Be₁₅Al₄O₂₁ in Cm; PBE0; heat of formation: -2.9 eV per atom
Fe₂Si₈As₃P₅ in P1, P1 order with 42% unlike pairs; LAK (remark: doubtful: it includes the strain energy of another functional's geometry); heat of formation: 0.0 eV per atom
scheelite-type PbWO4 in I41/a; HSE06, corrected for spin-orbit coupling; heat of formation: -1.8 eV per atom [measured: formation enthalpy -1121 kJ/mol (tetragonal)]
Na₃LiZnRuO₆ in C2; r2SCAN meta-GGA; heat of formation: -1.6 eV per atom
C₂H₄N₄O₂S₂ in P2₁/c; r²SCAN+rVV10; heat of formation: -0.3 eV per atom
Cs₃RbH₄ in I4/mmm; r²SCAN+rVV10; heat of formation: -0.3 eV per atom
Sr₂AuSb in Fm3̄m; r²SCAN+rVV10; heat of formation: -1.1 eV per atom
K₃PuO₄(OH)₂·2H₂O in P2₁/c; r2SCAN meta-GGA; heat of formation: -1.7 eV per atom
NiAuBi3 in P21/m; r2SCAN meta-GGA; heat of formation: 0.0 eV per atom
BaMgAg₂ in R3̄m; r2SCAN meta-GGA; heat of formation: -0.2 eV per atom
ZnSc₃GaAl₂O₁₀ in P2₁/c; r2SCAN meta-GGA; heat of formation: -3.2 eV per atom
C₂₁H₁₄N₄ in P1̄; r²SCAN+rVV10; heat of formation: 0.2 eV per atom
TiPoO₄ in I4₁/a; r²SCANh; heat of formation: -2.2 eV per atom
Co2Ru3Ga3 in R3m; r2SCAN meta-GGA; heat of formation: -0.1 eV per atom
RhGa3 in P42/mnm; revTPSS; heat of formation: -0.4 eV per atom [measured: formation enthalpy -179 kJ/mol, or -0.465 eV per atom (by direct synthesis calorimetry)]
K₂Pu₃O₈(TeO₃)₂ in P1̄; r²SCAN+U; heat of formation: -2.2 eV per atom
SnVS₃Se in P3m1; DFT-LDA; heat of formation: -0.6 eV per atom
YScRhNi in F4̄3m; GGA-PBEsol; heat of formation: -0.6 eV per atom
lacunar spinel GaNb₄S₈; vdW-DF2; heat of formation: -1.1 eV per atom
Ni₄Be₃Si in R3̄m; r2SCAN meta-GGA; heat of formation: -0.5 eV per atom
cotunnite-type BaI₂; HSE06+D3; heat of formation: -2.1 eV per atom [measured: formation enthalpy -605 kJ/mol (298 K)]
Rb4NaAgLi2Te4 in I-42m; WC; heat of formation: -1.0 eV per atom
Ag₂Te₃ in Immm; HSE06 hybrid DFT (remark: doubtful: it includes the strain energy of another functional's geometry); heat of formation: 0.0 eV per atom
Sc₂ZrZn₂ in P4/mbm; r2SCAN meta-GGA; heat of formation: -0.2 eV per atom
marcasite-type OsP₂; r2SCAN meta-GGA; heat of formation: -0.6 eV per atom [measured: formation enthalpy -31.5 kcal/mol (298 K)]
MgScAg₁₀ in Imm2; GGA-PBEsol; heat of formation: -0.1 eV per atom
Cu₂RuWO₆ in P1; r2SCAN meta-GGA; heat of formation: -1.4 eV per atom
Rb₂UNpN₄ in P2/m; r2SCAN meta-GGA; heat of formation: -1.1 eV per atom
Co₃PdCu₄ in P4/mmm; r2SCAN meta-GGA; heat of formation: 0.0 eV per atom
Ba2AcPt in P4/nmm; r2SCAN meta-GGA; heat of formation: -0.6 eV per atom
CeRh3 in Pm-3m; PBE+D3; heat of formation: -0.6 eV per atom
RbPm(SeO₄)₂ in P3̄; r2SCAN meta-GGA; heat of formation: -1.7 eV per atom